At the r2SCAN level, NiCu4Zn4 [I4/mmm] shows an interband ε2 (3 eV) of 11 and an interband ε2 (5 eV) of 6.2. At the r2SCAN level, K3Sb7O9S3 [P6_3] shows a gap slope with pressure of -25.9 meV/GPa, a calculated gap slope with log volume of 0.74 eV, a calculated least direct gap slope with log volume of 1.06 eV and a hydrostatic bulk modulus of 28.7 GPa. According to HSE06, Zr3TiO8 [I-42m] has a calculated least direct gap of 5.26 eV, a calculated band gap with spin-orbit coupling of 5.20 eV, a density of 5.67 g/cm³ and an energy above competing phases of 34 meV/atom. According to optB86b-vdW, ScAu4In [Cmmm] has a density of states within about 0.2 eV of the Fermi level of 0.354 states/eV per atom. According to HSE06, ordered Mg0.5Hg0.25Cd0.25Se [P3] has a calculated band gap of 1.7 eV. At the r²SCAN+rVV10 level, Li2B3O4F3 [P2_12_12_1] shows a net moment of 0.0 μB/atom. At the r2SCAN level, Cu2HgO4 [I41/a] shows an energy above hull of 0.0 meV/atom, a cohesive energy of 3.36 eV/atom, a density of 8.38 g/cm³ and a formation energy with spin-orbit coupling of -0.558 eV/atom. According to HSE06, Ga on Hf's site next to Sc on Hf's site in HfZrO4 [Pc] (an ordered alloy) (remark: Ga_Hf–Sc_Hf(-4) can rearrange into a lower defect; some electrons of Ga_Hf–Sc_Hf(-4) may be the host's own; the host may rearrange around Ga_Hf–Sc_Hf(-4)) has a metastable transition level above valence band (-3/-4) of 5.27 eV and a metastable transition level below conduction band (-3/-4) of 0.31 eV. At the r2SCAN level, the (100) facet of Nb4FeSi [P4/mcc] (outermost layer half a layer of Si, subsurface Nb) shows an outer atoms move out from slab middle (Si) of -0.13 Å. At the HSE06 level, Li2SnGeSe3S [Cm] shows a calculated band gap of 2.2 eV. According to r2SCAN, Ba2RhPtIn6 [Immm] has a plasma frequency of 2.52 eV, a rms Fermi velocity of 4.55 ×10⁵ m/s, a resistivity times mean free path of 36.4 ×10⁻¹⁶ Ω m², a lowest plasma frequency of 2.48 eV, a highest plasma frequency of 2.58 eV and a resistivity times mean free path along best axis of 35.6 ×10⁻¹⁶ Ω m². According to r2SCAN, Zr3Pd2PtZn3 [P-62m] (remark: metallic, and in good metals electrons carry most of the heat) has a bulk over shear modulus of 3.46, a longitudinal sound speed of 4.63 km/s, a transverse sound speed of 2.12 km/s, a mean sound speed of 2.39 km/s, a Debye temperature of 274 K and a minimum lattice thermal conductivity of 0.74 W/(m K). According to r²SCAN shifted to the HSE06 gap, RbK2PuO5 [Immm] has a refractive index at 589 nm (along a) of 2.02, a refractive index at 589 nm (along b) of 1.97 and a refractive index at 589 nm (along c) of 1.99. According to rVV10, Mn2Ga2Se5 [P-3m1] (remark: not the ground state) has an energy of formation of -0.4 eV/atom. At the ensemble Monte Carlo (on r²SCAN's valleys corrected by HSE06) level, MgAl2Se4 [R-3m] (bands: hse06, direction: fastest, kelvin: 300, field: 100, length: 50) shows a maximum drift velocity of electrons of 1.67 10⁷ cm/s, a field at which electrons reach 90% of their maximum velocity of 45 kV/cm, a fall of the electrons' velocity between the field of its maximum and twice that field of 16 %, a drift velocity of electrons at 100 kV/cm of 1.48 10⁷ cm/s, a mean energy of electrons at 100 kV/cm of 0.317 eV and a mean velocity of electrons over their first 50 nm at 100 kV/cm of 2.17 10⁷ cm/s. According to a dielectric-dependent hybrid with spin–orbit coupling, the LaYO3–BaZrxHf1−xO3 (x = 0.75) heterointerface, strained to LaYO3 (001) (remark: this method failed a lab check: barrier for electrons) has an electron barrier from the first layer into the second of -1.867 eV. At the r2SCAN level, Ba2Zn5Ge [Cmcm] shows a unscreened plasma energy of free electrons of 2.41 eV, a least unscreened plasma energy over polarisations of 2.12 eV, a lowest plasmon of 10.49 eV, a plasmonic quality −ε1/ε2 at 633 nm of 0.42, a sunlight absorbed by an opaque piece of 40 % and a daylight through a 10 nm film of 30 %. According to HSE06, the W_Hf–H_i center in monoclinic hafnium oxide [P2_1/c] has a transition level above valence band (0/-1) of 4.69 eV and a transition level below conduction band (0/-1) of 1.00 eV. At the r2SCAN level, Mg3Ta2N4 [P2/m] shows a volume of 12 Å³/atom. At the r2SCAN level, Au2AlBi [R-3m] shows a reflectance (450 nm) of 68 %, a reflectance (550 nm) of 74 %, a reflectance (633 nm) of 71 % and a reflectance (650 nm) of 72 %. At the r2SCAN level, tantalum nitride (TaN) [P6_3/mmc] (remark: doubtful) shows a volume of 11 Å³/atom. Experimentally, it has a volume of 9.89 Å³/atom (diffraction). At the r²SCAN+U shifted to the HSE06 gap level, Ba(VO)2(AsO4)2 [Cc] shows a refractive index at long wavelengths of 1.88, an electronic permittivity of 3.52, a refractive index at 589 nm of 1.91, a birefringence at long wavelengths of 0.077, a birefringence at 589 nm of 0.081 and a Abbe number of 39. According to r2SCAN, YbPb [P4/mmm] has an electrons per atom (filled shells, Pb 6p) of 2.6 and a band centre from the Fermi level (filled shells, Pb 6p) of -2.19 eV. At the r2SCAN level, Y2Ru2Zn15 [R-3m] shows a width of hyperbolic range of 0.00 eV and a mean interband ε2 from 800 to 2500 nm of 63. At the r2SCAN level, La3Pd4Zn2 [C2/m] shows a resistivity times mean free path along worst axis of 25.5 ×10⁻¹⁶ Ω m². According to r²SCAN+rVV10, AgInGa4Te8 [C2] (300 K) has a frequency below which heat is carried (50%) of 25 cm-1 and a frequency below which heat is carried (90%) of 52 cm-1. At the r2SCAN level, Y3Cu5 [Cmcm] shows a volume of 19 Å³/atom. At the r²SCAN and r²SCAN+rVV10 level, Ba2MgSb2 [Ibam] shows an electronic permittivity of 8.72, an ionic permittivity of 8.84, a refractive index of 2.95, a birefringence of 0.202, a reflectance below the gap of 0.244 and an electronic polarisability of 32.2 Å³ per formula unit. According to HSE06, the Mg_Ga–H_i center in zincblende gallium arsenide [F-43m] has a net spin moment (charge 0) of 0 μB and a net spin moment (charge -2) of 0 μB. At the r²SCAN+rVV10 level, Si0.41Al0.38Ca0.21O0.64N0.64 glass (remark: a learned potential made the glass; this method failed its lab check; its conductivities tend to be low) shows a Allen-Feldman thermal conductivity (600 K) of 1.42 W/(m K). According to r2SCAN, the a-Hf2La2O7/GaN insulator-semiconductor interface (remark: a learned potential made the glass) has an insulator density of 7.39 g/cm³ and an insulator's optical permittivity of 4.08. According to MN12-L, rhombohedral double perovskite Ba2BiTaO6 ((10-10) in-plane biaxial strain of +2%) (remark: doubtful: the cells may differ in a second way, such as a distortion that only some of them made, so their differences needn't come from the stated change) has a calculated band gap of 3.0 eV. As measured, Ba2BiTaO6 (R-3) has a band gap of 3.2 eV (film, 40 nm, optical absorption).